Simulation summary

compound  symmetry  theory  formation energy [eV/atom]  measured
CoPdAu2Sn4  C2/m  SevenNet-l3i5 (machine-learned potential)  -0.25  -
B2 IrGa  -  PBEsol  -0.41  formation enthalpy -86.6 kJ/mol, or -0.449 eV per atom (by direct synthesis calorimetry)
Co3GeSi5  No. 129  r²SCAN  -0.32  -
Pd3PtIn4  No. 229  r²SCAN  -0.55  -
CsNaTlSb  R3m  r2SCAN+rVV10  -0.43  -
chalcopyrite CuBS2  -  r²SCAN  -0.45  -
Y5Cu4Ag  P4/mmm  r²SCAN  -0.24  -
Sr2PdNpO6  No. 12  r²SCAN  -2.70  -
CeRh3  No. 221  rev-vdW-DF2  -0.62  -
Mg6GaAl2  C2/c  r²SCAN  0.00  -
Cs3Ag2NiCl9  No. 164  r2SCAN+U+rVV10  -1.40  -
Rh6IrAl  P4/mmm  r²SCAN  -0.27  -
Nb2S  C2/m  r2SCAN+rVV10  -0.80  -
tetragonal Ruddlesden–Popper La4310  -  r2SCAN+U  -2.71  -
barium platinate  No. 63  r2SCAN+D3(BJ)  -1.65  -
Cs2CuPbF6  No. 225  PBEsol  -2.26  -